Calculated properties

## La3As2Se in P-3m1, No. 164
r2SCAN+rVV10 results
hyperbolic bandwidth: 0.00 eV
mean interband ε″ (800–2500 nm): 0.43

## Ag2SiTe3 in Cc, No. 9
r2SCAN + SOC results
SO split-off energy: 0.54 eV
valence-band spin splitting: 25 meV
valence-band linear Rashba/Dresselhaus spin-splitting coefficient: 0.73 eV Å
energy separation of the spin-split conduction bands: 14 meV
spin-splitting parameter α of the conduction band: 0.61 eV Å

## Mg3(BO3)F3 in P63/m, at 300 K
r²SCAN results
phonon frequency at which cumulative κ_lat reaches 50% of the total: 127 cm-1
phonon frequency at which cumulative κ_lat reaches 90% of the total: 301 cm-1

## Ir2CuB2 in P-3m1, No. 164
r²SCAN results
formation energy: -0.1 eV/atom

## breithauptite (NiSb), (0001)-oriented surface, outermost layer Sb, subsurface Ni and, on the other side, outermost layer Ni, subsurface Sb
r²SCAN results
average surface energy of the two slab faces: 1.30 J m⁻²
mean direction-averaged surface stress (tensile positive): 1.8 N/m

## Hf2PdGa2 in P4/mbm
r²SCAN results
interband contribution to ε2 at 0.5 eV: 39
interband contribution to ε2 at 0.75 eV: 19
interband contribution to ε2 at 1 eV: 22
interband contribution to ε2 at 1.25 eV: 24
interband contribution to ε2 at 1.5 eV: 21
interband contribution to ε2 at 2 eV: 21

## W in Im-3m, No. 229
LDA results
isotropic shear modulus: 161 GPa
orientation-averaged Young's modulus: 417 GPa
isotropic Poisson's ratio: 0.295
elastic constant C11: 574 GPa
elastic constant C12: 221 GPa
elastic constant C13: 221 GPa
experiment: shear modulus 160 GPa (bcc, polycrystal), Young's modulus 400 GPa (bulk), Poisson's ratio 0.28 (bcc), C11 501 GPa (bcc, single crystal, 298 K), C12 198 GPa (bcc, single crystal, 298 K)

## BaDy2CuO5 in Pnma
PBE0 results
mean atomic volume: 14 Å^3/atom
experiment: volume 13.73 Å³/atom (diffraction)

## Cd2SnSiP4 in I-4, No. 82
HSE results
calculated minimum direct band gap: 2.021 eV
harmonic average of the effective mass of holes over crystal directions: 0.332 m_e

## ScAl7N8 in Cm, N vacancy, site 2a at 0.76 0 0.65
r2SCAN with HSE06 band edges results
remark: further charges may be stable
number of singly occupied orbitals in the +3 charge state: 0.00
number of singly occupied orbitals in the +2 charge state: 1
number of singly occupied orbitals in the +1 charge state: 0.00
number of singly occupied orbitals in the 0 charge state: 1
number of singly occupied orbitals in the -1 charge state: 2
number of singly occupied orbitals in the -2 charge state: 1

## Fe3Co in I4/mmm, No. 139, (100)-oriented surface, outermost layer Fe3Co, subsurface Fe3Co
r²SCAN results
vertical relaxation of surface cobalt (negative towards the centre of the slab): -0.10 Å

## Mg2VGa3 in Cmcm
r²SCAN results
magnitude of CQ(V): 1.13 MHz
highest-frequency V NQR line: 0.238 MHz

## PbCuAsO4 in P-1, No. 2, 600 K
r²SCAN results
κL along a: 1.1 W/m·K
b-axis lattice thermal conductivity: 0.86 W/m·K
lattice thermal conductivity along the c axis: 1.0 W/m·K

## 42Ga2O3-26.1In2O3-31.9WO3 glass (mol%)
r2SCAN+rVV10 results
remark: a learned potential made the glass; this method failed its lab check; its conductivities tend to be low
kAF (T = 300 K): 0.689 W/m·K
coefficient of thermal diffusivity at 300 K: 0.292 mm²/s

## ZrSe2 in R-3m, No. 166
r2SCAN+rVV10 results
mean phonon frequency ⟨ω⟩ for Zr atoms: 148 cm-1
mean phonon frequency ⟨ω⟩ for Se atoms: 147 cm-1

## CrPoBr in P3m1, No. 156
r2SCAN+rVV10 results
distance to the convex hull: 0.0 meV/atom
atomisation energy per atom: 3.16 eV/atom
density: 6.78 g/cm³
spin-orbit-corrected formation energy per atom: -0.556 eV/atom

## Cs2LiGa3F12 in R-3m, No. 166
r²SCAN results
electron DOS effective mass: 0.56 m_e
effective density of states in the conduction band at 300 K: 1e+19 cm⁻³
energy separation to the next conduction band: 2.91 eV
effective mass of a hole (m*h): 11 m_e
m*_DOS,h: 18 m_e
effective DOS Nv (T = 300 K): 1.9e+21 cm⁻³

## PrPd2As2 in I4/mmm, No. 139, (103)-oriented surface
GGA-PBEsol results
E_surf: 0.7 J m⁻²

## Zr2Pt2AlBi in I-42d, No. 122, 600 K
r²SCAN results
κL along a: 5.0 W/m·K
b-axis lattice thermal conductivity: 5.0 W/m·K
lattice thermal conductivity along the c axis: 4.5 W/m·K

## chalcopyrite ZnSnSb2 (100)/γ-AgI (100) interface, coincidence cell 2
HSE results
remark: not checked against measurements
hole barrier from ZnSnSb2 into AgI: 1.67 eV
electron barrier from AgI into ZnSnSb2: -0.24 eV

## CsRbAgBi in Ama2, No. 40
r2SCAN+rVV10 results
mean atomic volume: 41 Å^3/atom

## trigonal Sc2C (01-11) grown on scheelite-type SrZnF4 (101)
r2SCAN+rVV10 results
shortest film–substrate distance: 2.03 Å
interface dipole: 0.16 eV

## ordered ZnS0.5Te0.5 in R3m, No. 160
PET-OMat-S (machine-learned potential) results
lowest optical phonon frequency at Γ (imaginary shown as negative): 34.91 cm-1

## Cs2TlSb2Cl9 in P-3m1
r2SCAN+rVV10 shifted to the HSE06 gap results
no(589 nm): 2.21
refractive index at 589 nm for light polarized along c: 2.19